DFT results

formula, symmetry, functional, empirically estimated Vickers hardness [GPa], polycrystalline longitudinal sound velocity [km/s], polycrystalline shear wave velocity [km/s], elastic-constant Debye temperature TD [K], lab value
B4AsN3, "P-43m, no. 215", DFT (PBEsol), 35.75, 11.63, 7.395, 1227, -
c-Si, -, PET-OMAD-S (machine-learned potential), 7.661, 8.176, 4.671, 568.8, "Knoop hardness = 1150 kgf/mm² (cubic, 298 K), longitudinal speed of sound = 9.1 km/s, transverse speed of sound = 5.34 km/s, Debye temperature = 645 K (compiled low-temperature limit)"
In4P3Sb, "P-43m, no. 215", DFT-LDA, 4.403, 4.409, 2.360, 262.5, -